formula, space group, system, functional, remark, result, experiment
LiPbBiCl6, P-31c, -, r2SCAN+rVV10 shifted to the HSE06 gap, -, RI (long-wavelength limit) 2.04; electronic part of the relative permittivity (εel) 4.16; refractive index at 589 nm 2.12; long-wavelength refractive-index anisotropy 0.022; birefringence Δn at 589 nm 0.021; V-number 18, -
NbPt2, Immm, -, PBEsol with spin–orbit coupling, -, total e–ph coupling constant 0.40; partial λ of the lowest three phonon branches relative to λ_tot 36 %; Tc 0.28 K; anisotropic Tc 0.36 K; superconducting transition temperature from the McMillan formula 0.31 K; Tc (Allen-Dynes) 0.32 K, -
MoSbO5, R-3m, -, r2SCAN+rVV10, -, E_form -1.61 eV/atom, -
HfZrO4, Pc, "hafnium-site strontium, atomically ordered alloy", HSE06, shallow levels aren't counted, minimum stable charge -2 e, -
Pd2Cu, P63/mmc, -, r2SCAN, -, density of states at the Fermi energy 1.15 per eV per atom, -
Sc2Ir12B7, P-6, -, r2SCAN, -, elastic shear modulus 68.6 GPa; elastic modulus 191 GPa; Poisson's ratio 0.39; D_calc 15.8 g/cm³; bulk modulus B 285 GPa; universal anisotropy index A^U 3.9, -
Zr2Pt2SnGe, Pm, -, r2SCAN, -, bulk modulus B 151 GPa, -
BaCaSc4Au6Ge6, P3, -, "a learned potential, on a structure that the potential relaxed and DFT didn't", -, "MLIP-relaxed volume (no DFT relaxation) 20.05 Å^3/atom; E_f (MLIP energy and geometry, not DFT-relaxed) -0.658 eV/atom; MLIP energy above competing phases (MLIP-relaxed structure, no DFT relaxation) 81 meV atom⁻¹", -
interface between a-Ho0.9Hf0.1O1.55 and GaN, -, -, dielectric-dependent PBE0, a learned potential made the glass; 4f levels left out, computed electronic band gap of the insulating layer 5.565 eV, -
Mg2GaSbN4, Pmn21, start: r²SCAN, GW (G0W0@r2SCAN), -, computed energy band gap 3.00 eV, -
Y3CuZn, Cmcm, -, r2SCAN, -, number of 4d electrons per yttrium atom in filled states 2.3; occupied Y 4d band centre relative to EF -1.55 eV; number of 3d electrons per copper atom in filled states 9.7; occupied Cu 3d band centre relative to EF -3.08 eV; number of 3d electrons per zinc atom in filled states 9.9; occupied Zn 3d band centre relative to EF -7.31 eV, -
Sr4SiGeO8, F222, +1.5% shear strain between [100] and [001], r2SCAN+SOC, -, energy relative to the unstrained structure 0.293 meV atom⁻¹; σ_shear 0.403 GPa, -
Mg9MnO10, Cmmm, -, r2SCAN, -, V/N 9.5 Å^3/atom, -
TaNb2Ru5B2, P4/mbm, -, r2SCAN, -, total DOS at the Fermi energy calculated with SOC 0.19 per eV per atom; cohesive energy with SOC 6.87 eV/atom, -
MgTa2O6(1 1 0) surface, Pbcn, -, r2SCAN, -, γ_surf 0.82 J m-2, -
KCaCrBr6, P-31c, -, HSE06, -, largest unsigned sphere-projected magnetic moment among chromium sites 2.94 μB, -
Au4BiSb, F-43m, -, r2SCAN, -, V/N 21.2 Å^3/atom, -
LaRh2GaSi, P4/nmm, -, r2SCAN, -, EFG Vzz (La) 5.90 ×10²¹ V/m²; ηQ(La) 0.00; absolute value of eQV_zz/h at the lanthanum nucleus 29.4 MHz; max. NQR freq. (La) 6.30 MHz; EFG Vzz (Ga) -3.83 ×10²¹ V/m²; ηQ(Ga) 0.00, -
CdScPuO6, P-31c, -, r2SCAN, -, size of the spin moment per plutonium atom with spin-orbit interaction included 1.06 μB; total spin mag. moment incl. SO coupling 0.95 μB per formula unit, -
CaNiIn2, Cmcm, "(100) surface, ending in CaNiIn2 over CaNiIn2", r2SCAN, -, work function 3.80 eV, -
Zr3TiSb4, R3, -, r2SCAN, "metallic, and in good metals electrons carry most of the heat", B/G 1.85; longitudinal sound velocity 4.97 km s⁻¹; shear wave velocity 2.79 km s⁻¹; mean sound speed 3.10 km s⁻¹; Debye temperature (ΘD) 329 K; κ_min 0.75 W/m-K, -
SrCu2GeS4, P3221, -, HSE06, -, computed energy band gap 2.39 eV, SrCu2GeS4 (trigonal): band gap = 2.8 eV
MgTiO3, C2/m, -, rigid-ion Morse (force field), doubtful: it relaxed to a cell whose proportions differ from the given one's by over 8%, V/N 11.6 Å^3/atom, MgTiO3 (R-3): volume = 10.26 Å³/atom (diffraction)
AgZn2GaSe4, I-42m, -, r2SCAN+rVV10, -, E_form -0.66 eV/atom, -
PuGe3, Pm-3m, -, PBEsol, not the ground state, magnetic moment per atom 0.00 μB per atom, -
NdSeF, P4/nmm, absolute temperature 300 K, r2SCAN, -, heat-carrier mean free path (median) 16 nm; thermal-conductivity-weighted median phonon group velocity 2.5 km s⁻¹; median τph (heat carriers) 6.3 ps, -
Sm(NO3)3·6H2O, P-1, -, HSE06, 4f levels left out, computed energy band gap 5.39 eV, -
Mn2Br3F, C2/m, -, r2SCAN+U+rVV10, -, electron effective mass m* (in-plane) 1.5 m_0; m*_DOS (electrons) 5.5 m_0; conduction-band effective DOS at 300 K 3.2e+20 per cm³; energy distance to the next-lowest conduction band with the same spin orientation 0.26 eV; mh* 1.4 m_0; effective mass of holes within the layers 0.95 m_0, -
Bi2CoPdO6, P21/c, -, r2SCAN+U, -, absolute value of eQV_zz/h at the cobalt nucleus 94.3 MHz; max. NQR freq. (Co) 20.0 MHz, -
MgPt9Zn2, P4/mmm, -, r2SCAN, -, wavelength of the dip in reflectivity 630 nm; reflectance at the dip 63 %, -
Ag6InSb, P4/mmm, -, r2SCAN, -, mean Bader charge on silver atoms -0.06 e; mean Bader charge on indium atoms 0.45 e; mean Bader charge on antimony atoms -0.07 e, -
Ti2Rh5Ga, Pbam, -, r2SCAN, -, nearest-neighbour Rh–Ga distance 2.53 Å; nearest-neighbour Ti–Rh distance 2.63 Å, -